DFT results

Compound  Symmetry  measured  Theory  Remark  Result
AgF12H12HfO4  P-1, triclinic  -  r2SCAN+rVV10  the magnetic order is undecided  maximum atomic magnetic moment μ_max 0.39 Bohr magnetons; net magnetization 0.04 T; FM stabilisation energy against the most favourable competing order 0.0 meV per magnetic atom
F2Pt  P21/c, monoclinic  -  r2SCAN  -  maximum atomic magnetic moment μ_max 1.24 Bohr magnetons; net magnetization 0.00 T; FM stabilisation energy against the most favourable competing order -148 meV per magnetic atom
Al3CrO6  R32, rhombohedral  -  r2SCAN+U  -  maximum atomic magnetic moment μ_max 2.40 Bohr magnetons; net magnetization 0.00 T; FM stabilisation energy against the most favourable competing order -93 meV per magnetic atom
Fe4MgO5  C2/m, monoclinic  -  r2SCAN+U  -  maximum atomic magnetic moment μ_max 3.41 Bohr magnetons; net magnetization 0.00 T; FM stabilisation energy against the most favourable competing order -37 meV per magnetic atom
Co3In  Pm-3m, cubic  -  r2SCAN  -  maximum atomic magnetic moment μ_max 1.72 Bohr magnetons; net magnetization 1.06 T; magnitude of the spin polarization at the Fermi level 17 %; FM stabilisation energy against the most favourable competing order 72 meV per magnetic atom
CoCrGaMnN4  P3m1, trigonal  -  r2SCAN  -  maximum atomic magnetic moment μ_max 2.81 Bohr magnetons; net magnetization 0.00 T; FM stabilisation energy against the most favourable competing order -54 meV per magnetic atom
CrCuO4  Cmcm, orthorhombic  -  r2SCAN+U  -  maximum atomic magnetic moment μ_max 0.72 Bohr magnetons; net magnetization 0.00 T; FM stabilisation energy against the most favourable competing order -3 meV per magnetic atom
Ir4Si3  I4/mmm, tetragonal  -  r2SCAN  the magnetic order is undecided  maximum atomic magnetic moment μ_max 0.28 Bohr magnetons; net magnetization 0.00 T; magnitude of the spin polarization at the Fermi level 0.00 %; FM stabilisation energy against the most favourable competing order -1 meV per magnetic atom
C3Cl8Hf4V3  P-3m1, trigonal  -  r2SCAN  -  maximum atomic magnetic moment μ_max 2.38 Bohr magnetons; net magnetization 0.00 T; magnitude of the spin polarization at the Fermi level 0.00 %; FM stabilisation energy against the most favourable competing order -131.8 meV per magnetic atom
Mn2N4WZn  Pmn21, orthorhombic  -  HSE06  -  maximum atomic magnetic moment μ_max 3.98 Bohr magnetons; net magnetization 0.00 T; FM stabilisation energy against the most favourable competing order -127 meV per magnetic atom
MnSe2Ti  P-6m2, hexagonal  -  r2SCAN  -  maximum atomic magnetic moment μ_max 4.25 Bohr magnetons; net magnetization 0.00 T; magnitude of the spin polarization at the Fermi level 0.00 %; FM stabilisation energy against the most favourable competing order -47 meV per magnetic atom
BaMo2O3(PO4)(P2O7)  Cc  -  r2SCAN+U  the magnetic order is undecided  maximum atomic magnetic moment μ_max 0.40 Bohr magnetons; net magnetization 0.04 T; FM stabilisation energy against the most favourable competing order -1 meV per magnetic atom
Co2O3  C2/m, monoclinic  -  r2SCAN  -  maximum atomic magnetic moment μ_max 2.54 Bohr magnetons; net magnetization 0.00 T; FM stabilisation energy against the most favourable competing order -200 meV per magnetic atom
Rb2NiO2  I4/mmm  -  r2SCAN+U  -  maximum atomic magnetic moment μ_max 1.35 Bohr magnetons; net magnetization 0.00 T; FM stabilisation energy against the most favourable competing order -4 meV per magnetic atom
Na2MgMn2P2F2  I4/mmm  -  HSEsol  -  maximum atomic magnetic moment μ_max 4.00 Bohr magnetons; net magnetization 0.00 T
Ba3OZn  Cmcm, orthorhombic  -  r2SCAN  -  maximum atomic magnetic moment μ_max 0.21 Bohr magnetons; net magnetization 0.00 T; magnitude of the spin polarization at the Fermi level 0.00 %; FM stabilisation energy against the most favourable competing order -28 meV per magnetic atom
CrK4O4  P-1, triclinic  -  r2SCAN  the magnetic order is undecided  maximum atomic magnetic moment μ_max 1.49 Bohr magnetons; net magnetization 0.00 T; FM stabilisation energy against the most favourable competing order 0.0 meV per magnetic atom
Al4GdLa  F-43m, cubic  -  r2SCAN  -  maximum atomic magnetic moment μ_max 7.33 Bohr magnetons; net magnetization 0.70 T; magnitude of the spin polarization at the Fermi level 32 %; FM stabilisation energy against the most favourable competing order 18 meV per magnetic atom
AsCoCuO5  P-1, triclinic  -  r2SCAN+U+rVV10  -  maximum atomic magnetic moment μ_max 2.64 Bohr magnetons; net magnetization 0.27 T; FM stabilisation energy against the most favourable competing order -72 meV per magnetic atom
F6K4Mg2O6OsTa  P4/mmm, tetragonal  -  r2SCAN  -  maximum atomic magnetic moment μ_max 1.17 Bohr magnetons; net magnetization 0.00 T
Co2Ge  Pnma  -  PBEsol  -  maximum atomic magnetic moment μ_max 0.51 Bohr magnetons; net magnetization 0.27 T; magnitude of the spin polarization at the Fermi level 21 %; FM stabilisation energy against the most favourable competing order 5 meV per magnetic atom
Mn8AlSi7N16  I-4  -  r2SCAN  -  maximum atomic magnetic moment μ_max 3.71 Bohr magnetons; net magnetization 0.01 T; magnitude of the spin polarization at the Fermi level 7 %; FM stabilisation energy against the most favourable competing order -322 meV per magnetic atom
Zn2V3O8  P43212  -  HSE06  the magnetic order is undecided  maximum atomic magnetic moment μ_max 0.81 Bohr magnetons; net magnetization 0.24 T; FM stabilisation energy against the most favourable competing order 2 meV per magnetic atom
spinel CoO4Rh2  -  ordered moment = 3.11 μB (for Co, at 4 K, by neutron diffraction, on a powder)  r2SCAN  -  maximum atomic magnetic moment μ_max 2.38 Bohr magnetons; net magnetization 0.00 T; FM stabilisation energy against the most favourable competing order -10 meV per magnetic atom